DFT results

Compound & Space group & Case & Method & Remark & Result & observed \\
\hline
NdMg$_{12}$ intermetallic & I4/mmm & - & DFT (r2SCAN) & - & highest phonon energy 44 meV & - \\
titanium tin oxide Ti$_{4}$SnO$_{10}$ & P$\bar{1}$ & - & r2SCAN shifted to the HSE06 gap & - & onset of direct absorption at 1 per μm 3.99 eV; calculated onset above band gap 0.53 eV; onset of direct absorption at 10 per μm 4.42 eV; direct absorption at 589 nm 0.00 per μm; efficiency of an ideal solar cell 0.5 μm thick by direct absorption 0.2 % & - \\
L12 FePd3 & Pm-3m & at 300 K & DFT (r2SCAN) & - & median free path (heat carriers) 7.4 nm; median speed (heat carriers) 2.4 km/s; median lifetime (heat carriers) 2.9 ps & - \\
Sn$_{3}$Cd$_{3}$Se$_{5}$Te & P3m1 & on the lattice of Cd3Zn3Se5Te & r2SCAN+SOC & - & density of states within about 0.4 eV of the Fermi level 0.297 states/eV per atom & - \\
Sr2ZnO3 & Pnma & (101) surface, ending in Zn over O, from the bulk band edges & DFT (r2SCAN) & - & surface electron affinity 1.77 eV & - \\
cobalt ruthenium zinc nitride Co$_{2}$RuZnN & P4/mmm & - & DFT (r2SCAN) & - & plasma frequency 2.66 eV; rms Fermi velocity 2.53 ×10⁵ m/s; resistivity times mean free path 19.2 ×10⁻¹⁶ Ω m²; lowest plasma frequency 2.56 eV; highest plasma frequency 2.85 eV; resistivity times mean free path along best axis 16.6 ×10⁻¹⁶ Ω m² & - \\
sinoite (Si$_{2}$ON$_{2}$) & - & nickel atom occupying a silicon lattice site (Ni$_{\mathrm{Si}}$) & r2SCAN with HSE06 band edges & further charges may be stable & zero phonon line (hole capture at charge -2) 3.77 eV; relaxation energy (hole capture at charge -2) 0.81 eV; mean phonon energy (hole capture at charge -2) 88 meV; lower bound on the Huang Rhys factor (hole capture at charge -2) 9.1; classical barrier to nonradiative capture (hole capture at charge -2) 2.72 eV; emission peak if radiative (hole capture at charge -2) 2.96 eV & - \\
calcium scandium sulfide CaScS$_{2}$ & R$\bar{3}$m & - & DFT-PBEsol & without LO-TO splitting & top optical phonon 318 cm⁻¹ & - \\
Ru & R$\bar{3}$m & - & DFT-PBEsol & without LO-TO splitting & top optical phonon 271 cm⁻¹ & - \\
Cs2HgP & R-3m & - & r2SCAN+rVV10 & - & net moment 0.00 μB per atom & - \\
ordered HgSe$_{0.75}$Te$_{0.25}$ & R3m & +1.2% biaxial strain in the (11-20) plane & PET-MAD-S 1.6 (machine-learned potential) & - & energy relative to the unstrained cell 1.932 meV/atom; mean in-plane stress, positive in tension 0.797 GPa & - \\
TaAu & P4/mmm & - & hybrid DFT (HSE06) & - & lowest optical phonon at the zone centre (negative if imaginary) 107.8 cm⁻¹ & - \\
orthorhombic PdSi & - & - & DFT (r2SCAN) & - & states at the Fermi level 0.25 per eV per atom & - \\
GeS$_{2}$F$_{12}$ & Pnnm & - & r2SCAN+rVV10 & - & volume 13.9 Å³ per atom & - \\
C$_{2}$H$_{6}$Ag$_{2}$N$_{12}$ & C2/c & - & r2SCAN + SOC & The undoped crystal's own electrons and holes change the coefficient by 10 μV/K or more up to 10¹⁸ per cm³ at 600 K and up to 10¹⁹ at 900 K, and the second set's often at heavier doping and lower temperature too. Those values hang on the gap, and on giving electrons and holes the same relaxation time. r2SCAN usually makes a gap too narrow. HSE06 gives these bands a gap of 1.70 eV & undoped carriers of each sign (600 K) 3.3e+17 per cm³; undoped carriers of each sign (900 K) 7e+18 per cm³ & - \\
manganese nickel sulfide MnNi$_{3}$S$_{4}$ & P$\bar{4}$3m & - & DFT-PBEsol & - & calculated band gap 0.00 eV & - \\
barium lutetium oxide BaLu$_{2}$O$_{4}$ & Fd$\bar{3}$m & mobile holes (h⁺) & HSE06 + SOC & - & Seebeck coefficient at 900 K (doping 1e+18 per cm³) 809 μV/K; Seebeck coefficient at 900 K (doping 1e+19 per cm³) 611 μV/K; Seebeck coefficient at 900 K (doping 1e+20 per cm³) 413 μV/K; Seebeck coefficient at 900 K (doping 1e+21 per cm³) 216 μV/K & - \\
coesite (SiO$_{2}$) & C2/c & +2.4% biaxial strain in the (100) plane, other dimensions held & DFT-PBEsol & - & energy relative to the unstrained cell 9.186 meV/atom; mean in-plane stress, positive in tension 5.347 GPa & - \\
In$_{2}$BiSbTe$_{4}$ & P2/m & - & r2SCAN+rVV10 & - & electrons per atom (filled shells, Bi 6s) 2.0; band centre from the Fermi level (filled shells, Bi 6s) -11.51 eV; electrons per atom (filled shells, Bi 6p) 2.7; band centre from the Fermi level (filled shells, Bi 6p) -4.00 eV; electrons per atom (filled shells, In 5s) 1.7; band centre from the Fermi level (filled shells, In 5s) -4.38 eV & - \\
magnesium nickel ruthenium carbide MgNi$_{2}$RuC & P4/mmm & - & DFT (r2SCAN) & - & resistivity times mean free path along worst axis 98.3 ×10⁻¹⁶ Ω m² & - \\
C2/c Cu6Sn5(001) on P-4m2 HgCdTe2(100) [zincblende (110)] & - & - & r2SCAN+rVV10 & - & shortest distance across 2.51 Å; interface dipole -0.16 eV & - \\
Ca2SeAt2 & R-3m & - & r2SCAN+rVV10 & - & electron density of states mass 2.5 m_e; effective density of conduction states at 300 K 9.9e+19 per cm³; distance to the next conduction band 1.52 eV; hole mass 0.88 m_e; hole density of states mass 1.6 m_e; effective density of valence states at 300 K 5e+19 per cm³ & - \\
LaAgO3 & Pbcm & - & DFT (r2SCAN) & - & mean phonon frequency (Ag) 200 cm-1; mean phonon frequency (La) 131 cm-1; mean phonon frequency (O) 394 cm-1 & - \\
TlCu4Se3 & P4/mmm & - & DFT (r2SCAN) & - & unscreened plasma energy of free electrons 2.39 eV; least unscreened plasma energy over polarisations 1.20 eV; lowest plasmon 1.03 eV; width of clear window above plasmon 0.10 eV; sunlight absorbed by an opaque piece 67 %; daylight through a 10 nm film 48 % & - \\
Y$_{8}$PtZn$_{2}$ intermetallic & C2/m & - & DFT (r2SCAN) & - & mean Bader basin volume (Y) 22.3 Å³; mean Bader basin volume (Pt) 43.8 Å³; mean Bader basin volume (Zn) 37.3 Å³ & - \\
HgCs$_{2}$B$_{9}$Se$_{9}$ & P$\bar{1}$ & - & DFT (r2SCAN) & - & mean Bader basin volume (Cs) 41.4 Å³; mean Bader basin volume (Hg) 30.1 Å³; mean Bader basin volume (B) 7.4 Å³; mean Bader basin volume (Se) 37.5 Å³ & - \\
FrRb2At3 & P-3m1 & - & r2SCAN+rVV10 & - & hole mass (in the ab plane) 2.4 m_e; hole mass (along c) 2.7 m_e & - \\
HgCu$_{2}$SiTeS$_{3}$ & Cm & - & DFT (r2SCAN) & - & mean on site force constant (Cu) 55 N/m; mean on site force constant (Hg) 65 N/m; mean on site force constant (Si) 243 N/m; mean on site force constant (Te) 150 N/m; mean on site force constant (S) 145 N/m & - \\
C$_{34}$H$_{24}$F$_{6}$MnN$_{4}$O$_{8}$ & P$\bar{1}$ & - & r2SCAN+rVV10 & - & net moment 0.06 μB per atom & - \\
orthorhombic Sb$_{2}$S$_{3}$ & - & at 300 K & r2SCAN+rVV10 & - & lattice thermal conductivity (a) 0.59 W/(m K); lattice thermal conductivity (b) 2.8 W/(m K); lattice thermal conductivity (c) 0.97 W/(m K) & thermal conductivity 1.3 W/(m K) (300 K) \\
silver manganese oxide AgMnO$_{4}$ & P2$_{1}$/c & - & HSE06 + SOC & - & undoped Seebeck coefficient with scattering by density of states (900 K) 386 μV/K & - \\
cesium lutetium copper sulfide CsLu$_{2}$CuS$_{4}$ & Cmcm & - & DFT (r2SCAN) & - & electron mass (along a) 0.28 m_e; electron mass (along b) 1.1 m_e; electron mass (along c) 1.8 m_e & - \\